Simulation summary

At the HSE06 hybrid DFT level, CaTiOF4 (space group Cc) shows a calculated band gap E_g of 5.75 eV.
According to revTPSS, a 2D sheet of B2CS has a calculated band gap E_g of 1.43 eV.
According to GGA-PBEsol, ScGaAl4N6 (space group Cm) (on the lattice of ScInAl4N6) has a calculated band gap E_g of 3.17 eV.
When unstrained BAs (cubic, F-43m) is measured, the band gap is 1.81 eV. According to GW (G₀W₀@PBE), c-boron arsenide (+1.5% biaxial strain in the (001) plane) has a calculated band gap E_g of 1.39 eV.
At the r²SCAN+rVV10 level, Li2SiTe3 (space group Cmc21) shows a calculated band gap E_g of 1.57 eV.
According to HSE06 hybrid DFT, arsenic oxychloride (space group P21/c) has a calculated band gap E_g of 3.59 eV.
At the r2SCAN meta-GGA level, V2MoRh9 (space group R3m) shows a calculated band gap E_g of 0.00 eV.
According to r2SCAN meta-GGA, Na2(NO2)(NO3) (space group P1) has a calculated band gap E_g of 2.96 eV.
Experimentally, Mo2Se3Te (alloy, P63/mmc) has an optical gap of 1.42 eV (1 layer, photoluminescence peak). According to HSE06@PBE, Mo2Se3Te (space group P3m1) has a calculated band gap E_g of 1.00 eV.
According to r2SCAN meta-GGA, RbNaNb2O6 (space group Pm) has a calculated band gap E_g of 2.50 eV.
As measured, unstrained SiC (cubic 3C zincblende, F-43m) has a band gap of 2.4 eV. At the r2SCAN meta-GGA level, 3C-silicon carbide (space group F-43m) (+1% biaxial strain in the (001) plane, other dimensions held) shows a calculated band gap E_g of 1.63 eV.
According to HSE06 hybrid DFT, SiSn (space group P63mc) has a calculated band gap E_g of 0.76 eV.
According to r²SCANh, FrRbO (space group F-43m) has a calculated band gap E_g of 2.05 eV.
According to HSE06 hybrid DFT, CdIBr (space group C2/m) has a calculated band gap E_g of 3.44 eV.
At the HSE06 hybrid DFT level, CsBrCl4 (space group I4/mcm) shows a calculated band gap E_g of 3.36 eV.
At the HSE06 hybrid DFT level, LiTiNiGa (space group F-43m) shows a calculated band gap E_g of 1.15 eV.